Task: estimate the r2SCAN result for B₆CaO₁₈Sr₆Zr (R3̄).
Answer: mean Bader basin volume (Sr) 16.7 Å³, mean Bader basin volume (Ca) 11.8 Å³, mean Bader basin volume (Zr) 9.8 Å³, mean Bader basin volume (B) 1.6 Å³ and mean Bader basin volume (O) 15.4 Å³

Q: What does r2SCAN give for a GaN channel with an Al₀.₇Sr₀.₃O₁.₃₅ dielectric (remark: a learned potential made the glass)?
A: The insulator density is 3.34 g/cm³ and the insulator's optical permittivity is 2.69.

Q: What does r2SCAN give for Al₃MnPd₂Ti₃ (P6̄2m)?
A: The states at the Fermi level per eV per atom of its element (Ti 3d) is 1.10, the states at the Fermi level per eV per atom of its element (Mn 3d) is 0.24, the states at the Fermi level per eV per atom of its element (Pd 4d) is 0.31 and the states at the Fermi level per eV per atom of its element (Al 3p) is 0.34.

Task: estimate the r2SCAN, harmonic result for CuLaNiSn₂ (P4/nmm).
Answer: lowest optical phonon at Γ (negative if imaginary) by r2SCAN 31 cm⁻¹, highest phonon at Γ without the LO shift by r2SCAN 226 cm⁻¹, lowest phonon among the waves that double the cell (negative if imaginary) by r2SCAN 15 cm⁻¹, most imaginary phonon (negative, or 0 if there is none) by r2SCAN 0 cm⁻¹, top of the phonon spectrum by r2SCAN 231 cm⁻¹ and mean phonon frequency by r2SCAN 130 cm⁻¹

Task: estimate the r2SCAN result for Ga₃GeRh₂Sc₃ (P6̄2m).
Answer: permittivity at 633 nm (ε1) 2.5 and permittivity at 633 nm (ε2) 23

Q: What does r2SCAN give for Li6Sr3Pb5 (Immm)?
A: The interband ε2 (3 eV) is 12 and the interband ε2 (5 eV) is 4.0.

Q: What does r2SCAN give for CuF₆GaNa (P3̄1c)?
A: The calculated band gap is 1.1 eV.

Task: estimate the HSE06 result for CaCuN (Cmcm).
Answer: calculated least direct gap 1.47 eV and calculated band gap with spin-orbit coupling 1.36 eV

Q: What does PET-OMAD-S (machine-learned potential) give for fluorite-type PtSn₂ ((111) plane strained biaxially by -1%)?
A: The lowest optical phonon at the zone centre (negative if imaginary) is 121.5 cm⁻¹.

Task: estimate the TM result for SnTi₂V (P4₂/mmc).
Answer: net moment 0.0 μB per atom

Q: What does DSH give for alpha-nitrogen (N) (starting from the P213 structure)?
A: The calculated band gap is 15.0 eV.
Experimentally, N2 (Pa-3) has an optical gap of 8.5 eV (film, 6 K, VUV absorption).

Q: What does r2SCAN+U+rVV10 give for C₁₀H₂₀MnO₁₂ (P1̄)?
A: The field gradient Vzz (Mn) is 2.57 ×10²¹ V/m², the field gradient's asymmetry (Mn) is 0.47, the quadrupole coupling size (Mn) is 20.5 MHz and the highest NQR line (Mn) is 5.91 MHz.

Task: estimate the HSE06 result for Ga on the As site paired with interstitial Li (Ga_As–Liᵢ) in zinc-blende AsGa.
Answer: binding energy (positive if they attract) (Ga_As(0) + Li_i(+1) → Ga_As–Li_i(+1)) 0.26 eV, binding energy (positive if they attract) (Ga_As(-1) + Li_i(+1) → Ga_As–Li_i(0)) 0.55 eV and binding energy (positive if they attract) (Ga_As(-2) + Li_i(+1) → Ga_As–Li_i(-1)) 0.88 eV

Q: What does r2SCAN+rVV10 give for ZnS2O6F2 (P-3) (at 300 K)?
A: The median speed (heat carriers) is 2.3 km/s and the median lifetime (heat carriers) is 3.7 ps.

Q: What does AM05 give for a neutral Cu monovacancy (V_Cu) in C₂CuRb (P4₂/mmc) (32-atom supercell, elemental reference states) (remark: doubtful: it includes the strain energy of another functional's geometry)?
A: The defect formation energy is 3.2 eV.

Task: estimate the r2SCAN+rVV10 result for I₁₀TcY₆ (P1̄).
Answer: energy above hull 0.0 meV/atom, cohesive energy 4.13 eV/atom, density 5.04 g/cm³ and formation energy with spin-orbit coupling -1.332 eV/atom

Q: What does r2SCAN give for Ce₂Pd₃Si₃ (Pmmn)?
A: The largest spin moment within a sphere is 0.93 μB.

Q: What does EAM (force field) give for Ta3Ag2 (I4/mmm) (remark: doubtful: it relaxed to a cell whose proportions differ from the given one's by over 8%)?
A: The lowest optical phonon at the zone centre (negative if imaginary) is 85.30 cm⁻¹.

Task: estimate the r2SCAN+rVV10 result for CLa₂N₂Ru (Immm).
Answer: density 7.43 g/cm³, energy above competing phases 276 meV/atom, cohesive energy 6.19 eV/atom and states at Fermi level 0.42 per eV per atom

Task: estimate the r2SCAN result for CaNaO₆Ta₂ (Cmmm).
Answer: shear modulus 105 GPa and Young's modulus 262 GPa

Task: estimate the HSEsol result for filled skutterudite Fe₄LaSb₁₂.
Answer: spin moment of Fe 1.88 μB

Task: estimate the PET-OMat-S (machine-learned potential) result for Al₂Si₂Sr₃ (Immm).
Answer: volume 28 Å³ per atom
In the lab, it shows a volume of 26.64 Å³/atom (diffraction).

Q: What does r2SCAN+rVV10 give for C₁₅H₁₂BrNO (P2₁)?
A: The field gradient Vzz (O) is -15.9 ×10²¹ V/m², the field gradient's asymmetry (O) is 0.09, the quadrupole coupling size (O) is 9.85 MHz, the highest NQR line (O) is 2.95 MHz, the field gradient Vzz (N) is -7.39 ×10²¹ V/m² and the field gradient's asymmetry (N) is 0.31.

Task: estimate the r2SCAN+rVV10 result for I4/mmm Bi2O2Se(112) on Cmcm BaPdS2(010).
Answer: work of separation 1.23 J/m², shortest distance across 2.72 Å and interface dipole 0.982 eV

Q: What does r2SCAN give for LiAgSn₂F₁₀·2H₂O (P1)?
A: The shear modulus is 11 GPa and the Young's modulus is 28 GPa.

Task: estimate the r2SCAN result for Y2RuIrGe2 (Pmc21).
Answer: colour CIELAB (L*) 73, colour CIELAB (a*) 0.00, colour CIELAB (b*) 1 and colour CIELAB (C*) 1

Task: estimate the r2SCAN+SOC result for Ti3Ag (Pm-3n) (-3% biaxial strain in the (001) plane).
Answer: volume 16 Å³ per atom
Measurements on unstrained Ti3Ag (P4/mmm) find a volume of 17.31 Å³/atom (diffraction).

Q: What does PET-MAD-S 1.6+D3(BJ) (machine-learned potential) give for C₃Si₂ (C2/m) (+1% strain applied along the [100] axis)?
A: The energy relative to the unstrained cell is 1.274 meV/atom and the uniaxial stress, positive in tension is 4.048 GPa.

Q: What does r2SCAN+rVV10 give for As₃Ba₂Cd₂ (C2/m)?
A: The energy of formation is -1.0 eV per atom.

Q: What does optPBE-vdW give for Sb replacing S (Sb_S) (site 1 of 2) in a sheet of I₂S₂Ti (1 of 12 replaced) (remark: doubtful: it includes the strain energy of another functional's geometry)?
A: The substitution energy is 1.6 eV.

Q: What does PET-OMat-S (machine-learned potential) give for Ca₂Ni (I4/mcm)?
A: The lowest optical phonon at the zone centre (negative if imaginary) is -81.58 cm⁻¹.

Task: estimate the r2SCAN result for H₅Li₂NaRu (Immm).
Answer: energy above hull 32 meV/atom, cohesive energy 2.86 eV/atom and density 2.91 g/cm³